Task: estimate the DFT-r2SCAN result for cubic HfMgPt$_{2}$ in Fm$\bar{3}$m.
Answer: wavenumber of the lowest-lying optical phonon at the Brillouin zone centre (negative if imaginary) 73.47 cm-1, average linear thermal expansion coefficient at 300 K 10.18 ×10⁻⁶ K⁻¹, overall Grueneisen parameter (T = 300 K) 2.226, heat capacity C$_{p}$ at 300 K 98.52 J/(mol K) and 298.15 K entropy 167.48 J/(mol K)

As measured, MgO3Ti (R-3) has a linear thermal expansion coefficient of 9.2 10⁻⁶/K (313 to 673 K, commercial dielectric ceramic grade), a heat capacity of 91.9 J/(mol K) (298 K) and a standard entropy of 74.65 J/(mol K) (298.15 K, adiabatic calorimetry).
Q: What does DFT-r2SCAN give for LiNbO3-type MgO$_{3}$Ti in R3c?
A: The wavenumber of the lowest-lying optical phonon at the Brillouin zone centre (negative if imaginary) is 253.6 cm-1, the average linear thermal expansion coefficient at 300 K is 7.089 ×10⁻⁶ K⁻¹, the overall Grueneisen parameter (T = 300 K) is 1.289, the heat capacity C$_{p}$ at 300 K is 91.75 J/(mol K) and the 298.15 K entropy is 71.85 J/(mol K).

Task: estimate the PET-OMAD-S (machine-learned potential) result for cubic Li$_{2}$PdSb in F$\bar{4}$3m.
Answer: wavenumber of the lowest-lying optical phonon at the Brillouin zone centre (negative if imaginary) 135.4 cm-1, average linear thermal expansion coefficient at 300 K 19.51 ×10⁻⁶ K⁻¹, overall Grueneisen parameter (T = 300 K) 1.734, heat capacity C$_{p}$ at 300 K 92.52 J/(mol K) and 298.15 K entropy 122.80 J/(mol K)

Q: What does DFT-r2SCAN give for AgAl3 in Cmcm?
A: The wavenumber of the lowest-lying optical phonon at the Brillouin zone centre (negative if imaginary) is 73.38 cm-1, the average linear thermal expansion coefficient at 300 K is 18.41 ×10⁻⁶ K⁻¹, the overall Grueneisen parameter (T = 300 K) is 2.215, the heat capacity C$_{p}$ at 300 K is 96.92 J/(mol K) and the 298.15 K entropy is 127.56 J/(mol K).

Task: estimate the PET-OMAD-S (machine-learned potential) result for SrAl2S4 in I422.
Answer: wavenumber of the lowest-lying optical phonon at the Brillouin zone centre (negative if imaginary) 61.72 cm-1, average linear thermal expansion coefficient at 300 K 11.26 ×10⁻⁶ K⁻¹, CTE perpendicular to c at 300 K 12.45 ×10⁻⁶ K⁻¹, linear thermal expansion coefficient parallel to the c axis at 300 K 8.880 ×10⁻⁶ K⁻¹, overall Grueneisen parameter (T = 300 K) 0.794 and heat capacity C$_{p}$ at 300 K 153.93 J/(mol K)

Q: What does DFT-PBEsol give for D022 Al$_{3}$Nb?
A: The wavenumber of the lowest-lying optical phonon at the Brillouin zone centre (negative if imaginary) is 173.6 cm-1, the average linear thermal expansion coefficient at 300 K is 8.753 ×10⁻⁶ K⁻¹, the CTE perpendicular to c at 300 K is 8.187 ×10⁻⁶ K⁻¹, the linear thermal expansion coefficient parallel to the c axis at 300 K is 9.886 ×10⁻⁶ K⁻¹, the overall Grueneisen parameter (T = 300 K) is 1.513 and the heat capacity C$_{p}$ at 300 K is 88.48 J/(mol K).

Task: estimate the DFT-r2SCAN result for BaCaS2 in R-3m.
Answer: wavenumber of the lowest-lying optical phonon at the Brillouin zone centre (negative if imaginary) 106.8 cm-1, average linear thermal expansion coefficient at 300 K 13.15 ×10⁻⁶ K⁻¹, CTE perpendicular to c at 300 K 13.43 ×10⁻⁶ K⁻¹, linear thermal expansion coefficient parallel to the c axis at 300 K 12.61 ×10⁻⁶ K⁻¹, overall Grueneisen parameter (T = 300 K) 1.440 and heat capacity C$_{p}$ at 300 K 95.96 J/(mol K)

Q: What does DFT-r2SCAN give for tetragonal Ag$_{2}$CdSiTe$_{4}$ in I$\bar{4}$2m?
A: The wavenumber of the lowest-lying optical phonon at the Brillouin zone centre (negative if imaginary) is 28.53 cm-1, the average linear thermal expansion coefficient at 300 K is 7.509 ×10⁻⁶ K⁻¹, the overall Grueneisen parameter (T = 300 K) is 0.801, the heat capacity C$_{p}$ at 300 K is 192.40 J/(mol K) and the 298.15 K entropy is 362.96 J/(mol K).

Q: What does PET-OMAD-S (machine-learned potential) give for tetragonal AgAs$_{2}$In$_{3}$Te$_{2}$ in P$\bar{4}$m2?
A: The wavenumber of the lowest-lying optical phonon at the Brillouin zone centre (negative if imaginary) is 33.37 cm-1, the average linear thermal expansion coefficient at 300 K is 7.899 ×10⁻⁶ K⁻¹, the overall Grueneisen parameter (T = 300 K) is 0.849, the heat capacity C$_{p}$ at 300 K is 193.76 J/(mol K) and the 298.15 K entropy is 347.60 J/(mol K).

Task: estimate the DFT-PBEsol result for orthorhombic ordered Ge$_{0.5}$Si$_{0.5}$O$_{2}$ in Cmmm.
Answer: wavenumber of the lowest-lying optical phonon at the Brillouin zone centre (negative if imaginary) 181.5 cm-1, average linear thermal expansion coefficient at 300 K 4.719 ×10⁻⁶ K⁻¹, overall Grueneisen parameter (T = 300 K) 1.195, heat capacity C$_{p}$ at 300 K 47.58 J/(mol K) and 298.15 K entropy 33.93 J/(mol K)

Task: estimate the DFT-r2SCAN result for GeSi3 in P-6m2.
Answer: wavenumber of the lowest-lying optical phonon at the Brillouin zone centre (negative if imaginary) 74.50 cm-1, average linear thermal expansion coefficient at 300 K 3.342 ×10⁻⁶ K⁻¹, CTE perpendicular to c at 300 K 3.182 ×10⁻⁶ K⁻¹, linear thermal expansion coefficient parallel to the c axis at 300 K 3.662 ×10⁻⁶ K⁻¹, overall Grueneisen parameter (T = 300 K) 0.552 and heat capacity C$_{p}$ at 300 K 82.48 J/(mol K)

Q: What does DFT-r2SCAN give for cubic NiRuSc$_{2}$ in Fm$\bar{3}$m?
A: The wavenumber of the lowest-lying optical phonon at the Brillouin zone centre (negative if imaginary) is 166.1 cm-1, the average linear thermal expansion coefficient at 300 K is 8.897 ×10⁻⁶ K⁻¹, the overall Grueneisen parameter (T = 300 K) is 1.494, the heat capacity C$_{p}$ at 300 K is 95.20 J/(mol K) and the 298.15 K entropy is 120.88 J/(mol K).